{"formula": "Ba2LaBiO6 (barium lanthanum bismuth oxide)", "sg": "C2/m", "case": "Mn_Bi", "xc": "r2SCAN with HSE06 band edges", "remark": "further charges may be stable", "unpaired-electron count n_unp at a net charge of +3": 5, "unpaired-electron count n_unp at a net charge of +2": 4, "unpaired-electron count n_unp at a net charge of +1": 5, "unpaired-electron count n_unp at a net charge of 0": 4, "unpaired-electron count n_unp at a net charge of -1": 3, "unpaired-electron count n_unp at a net charge of -4": 4}
{"formula": "intermetallic La4Ru3", "sg": "C2/m", "xc": "r2SCAN meta-GGA", "average La Bader charge [e]": 1.01, "average Ru Bader charge [e]": -1.35}
{"formula": "Pd8Se (palladium selenide)", "sg": "P-62m", "xc": "r2SCAN meta-GGA", "volume magnetization μ0M [T]": 0.098, "spin polarization ratio at the Fermi level [%]": -42}
{"formula": "CuNiAlF6 (copper nickel aluminum fluoride)", "sg": "P-31c", "xc": "HSE06 hybrid DFT", "calculated bandgap energy [eV]": 3.03}
{"formula": "Gd7O12 (gadolinium oxide)", "sg": "R-3", "xc": "r2SCAN meta-GGA", "average Gd Bader charge [e]": 2.17, "average O Bader charge [e]": -1.27}
{"formula": "Ga3AsS3", "sg": "Cm", "case": "electrons", "xc": "r2SCAN with spin–orbit coupling", "maximum PF/τ at 300 K [×10¹⁰ W/(m K² s)]": 4.0, "maximum PF/τ at 600 K [×10¹⁰ W/(m K² s)]": 15, "maximum PF/τ at 900 K [×10¹⁰ W/(m K² s)]": 35}
{"formula": "Gd3ScO6 (gadolinium scandium oxide)", "sg": "Cmc21", "xc": "r2SCAN shifted to the HSE06 gap", "static index of refraction (electronic only)": 2.01, "high-frequency dielectric constant ε∞": 4.03, "refractive index at a wavelength of 589 nm": 2.04, "long-wavelength birefringence": 0.039, "birefringence value (Δn) at λ = 589 nm": 0.042, "constringence": 40}
{"formula": "SrZr(AsO4)2", "sg": "C2/m", "case": "holes", "xc": "r2SCAN with spin–orbit coupling", "thermopower at 900 K for a doping level of 1e+18 cm⁻³ [μV/K]": 824, "thermopower at 900 K for a doping level of 1e+19 cm⁻³ [μV/K]": 625, "thermopower at 900 K for a doping level of 1e+20 cm⁻³ [μV/K]": 427, "thermopower at 900 K for a doping level of 1e+21 cm⁻³ [μV/K]": 226}
{"formula": "CsFeF6", "sg": "R-3m", "xc": "HSE06 hybrid DFT", "reciprocal of the direction-averaged inverse hole effective mass [m₀]": 5.237, "maximum local spin moment [μB]": 2.753}
{"formula": "2H-WS2", "case": "ε_[11-20] = +0.75%, uniaxial", "xc": "r2SCAN+D3(BJ)", "lowest optical phonon frequency at Γ (imaginary shown as negative) [1/cm]": 25.69, "isotropic average of the lattice thermal conductivity tensor at 300 K [W m-1 K-1]": 133.2, "in-plane (⊥ c) lattice thermal conductivity at 300 K [W m-1 K-1]": 198.1, "κL along the c axis at 300 K [W m-1 K-1]": 3.511, "average κL at 300 K (isotopically pure) [W m-1 K-1]": 185.3, "measured": "unstrained WS2 (P63/mmc): thermal conductivity 53 W/(m K) (bilayer), thermal conductivity 124 W/(m K) (in the basal plane, 295 K), thermal conductivity 2.9 W/(m K) (along c, 295 K, frequency-domain thermoreflectance)"}
{"formula": "Sc2MoO6 (scandium molybdenum oxide)", "sg": "P42/mnm", "xc": "r2SCAN meta-GGA", "dimensionless Fröhlich coupling strength for electrons": 3.94, "e⁻ polaron binding energy [meV]": 331, "electron polaron mass [m₀]": 9.1, "Fröhlich electron-phonon coupling parameter for holes": 3.12, "hole-polaron binding energy Eb [meV]": 261, "polaron mass for holes [m₀]": 4.2}
{"formula": "Rb3BaMg2Cl9 (rubidium barium magnesium chloride)", "sg": "P-3m1", "xc": "r2SCAN+rVV10", "Rb 4p electron count per atom (filled states)": 6.0, "normalized first moment of the occupied Rb 4p projected density of states about the VBM [eV]": -8.76, "Ba 5p electron count per atom (filled states)": 6.0, "normalized first moment of the occupied Ba 5p projected density of states about the VBM [eV]": -10.46, "Cl 3p electron count per atom (filled states)": 5.8, "normalized first moment of the occupied Cl 3p projected density of states about the VBM [eV]": -1.17}
{"formula": "intermetallic LiSc2Pt2", "sg": "Immm", "xc": "r2SCAN meta-GGA", "net spin moment [μ_B/atom]": 0.00}
{"formula": "Cs2Cd2O3 (cesium cadmium oxide)", "sg": "P21/c", "xc": "r2SCAN meta-GGA", "average electron effective mass [m₀]": 0.24}
{"formula": "Na5InO4", "sg": "Pbca", "xc": "r2SCAN meta-GGA", "average Bader volume of Na [Å³]": 9.3, "average Bader volume of In [Å³]": 17.4, "average Bader volume of O [Å³]": 21.7}
{"formula": "RhVO4 (rhodium vanadium oxide)", "sg": "I41md", "xc": "r2SCAN meta-GGA", "E_hull [meV atom⁻¹]": 24, "crystal binding energy relative to isolated atoms [eV/atom]": 5.41, "D_calc [g/cm3]": 5.96}
{"formula": "dehydroxylated pyrophyllite (Al2Si4O11)", "case": "Cl_O, at (0, 0, 0), Wyckoff 1a", "xc": "r2SCAN+rVV10 with HSE06 band edges", "remark": "further charges may be stable", "free-to-bound emission linewidth at 300 K (hole capture in charge state -1) [eV]": 0.86}
{"formula": "BiNi2SnO6 (bismuth nickel tin oxide)", "sg": "R3", "xc": "r2SCAN+U", "nearest-neighbour Ni–O distance [Å]": 2.03, "nearest-neighbour Sn–O distance [Å]": 2.05, "nearest-neighbour Bi–O distance [Å]": 2.20}
{"formula": "HfCuSi2 (hafnium copper silicide)", "sg": "P4/nmm", "xc": "r2SCAN meta-GGA", "rms electron speed at EF [×10⁶ m/s]": 0.60, "ħω_ln [meV]": 23, "α²F(ω)/ω-weighted RMS phonon energy [meV]": 28, "λ⟨(ħω)²⟩ [meV²]": 300, "median phonon energy weighted by α²F(ω)/ω [meV]": 23, "highest phonon energy ħω_max [meV]": 47}
{"formula": "Nd3S2Br5", "sg": "Pnma", "xc": "r2SCAN+rVV10 shifted to the HSE06 gap", "remark": "4f levels left out", "direct absorption edge (α = 1 μm⁻¹) [eV]": 3.96, "calculated absorption onset relative to the band gap [eV]": 0.07, "direct absorption edge (α = 10 μm⁻¹) [eV]": 4.22, "coefficient of direct absorption for 589 nm light [per μm]": 0.00, "ideal solar cell efficiency for a 0.5 μm thick absorber with direct absorption only [%]": 0.0}
{"formula": "intermetallic Rh2Ga13", "sg": "P-1", "xc": "r2SCAN meta-GGA", "V/N [Å³ per atom]": 17.4}
{"formula": "HfZrNi", "sg": "Fddd", "xc": "r2SCAN meta-GGA", "ρ × λ (worst axis) [×10⁻¹⁶ Ω m²]": 19.1}
{"formula": "SrCuAs (strontium copper arsenide)", "sg": "P63/mmc", "case": "neutral V_Cu, under copper-rich conditions", "xc": "r2SCAN meta-GGA", "ΔEf without atomic relaxation [eV]": 0.01}
{"formula": "CaRhGeSi2", "sg": "I4mm", "xc": "r2SCAN meta-GGA", "L*": 78, "CIE 1976 a* coordinate": 8, "CIELAB b* (+ yellow, − blue)": 3, "C*ab": 8}
{"formula": "CoInTeO5", "sg": "P-1", "xc": "r2SCAN+U+rVV10", "V/N [Å³ per atom]": 12.2}
{"formula": "intermetallic Y2Cu3Ga5", "sg": "Ibam", "xc": "r2SCAN meta-GGA", "Y-4d N(EF) per eV per Y atom": 0.72, "Cu-3d N(EF) per eV per Cu atom": 0.11, "Ga-4s N(EF) per eV per Ga atom": 0.035, "Ga-4p N(EF) per eV per Ga atom": 0.27}
{"formula": "Ca3Mn2Si3O12", "sg": "I41/a", "case": "600 K", "xc": "r2SCAN+U", "lattice thermal conductivity along the a axis [W m-1 K-1]": 2.2, "b-direction phonon thermal conductivity kph [W m-1 K-1]": 2.2, "lattice thermal conductivity along the c axis [W m-1 K-1]": 2.1}
{"formula": "CuIn4MnSe8 (copper indium manganese selenide)", "sg": "R3m", "xc": "PET-OMat-S (machine-learned potential)", "remark": "without LO-TO splitting", "maximum zone-center phonon frequency (no LO-TO splitting) [1/cm]": 204}
{"formula": "Ga34Ge3S35", "sg": "Cm", "xc": "HSE06+D3", "calculated fundamental gap including spin–orbit effects [eV]": 1.43, "D_calc [g/cm3]": 4.05, "E_hull (compound itself excluded from the hull) [meV atom⁻¹]": 56}
{"formula": "C5H4LiNO3S", "sg": "P-1", "xc": "r2SCAN+rVV10", "V/N [Å³ per atom]": 10.5, "measured": "volume 10.97 Å³/atom (293 K, diffraction)"}
{"formula": "intermetallic Ti4Mo2Al3", "sg": "C2/m", "xc": "r2SCAN meta-GGA", "average Ti Bader charge [e]": 0.89, "average Mo Bader charge [e]": -1.58, "average Al Bader charge [e]": -0.13}
{"formula": "ThNi2B2C", "sg": "I4/mmm", "xc": "r2SCAN meta-GGA", "Drude plasma frequency in the a direction [eV]": 5.5, "plasma energy along the c axis [eV]": 4.8}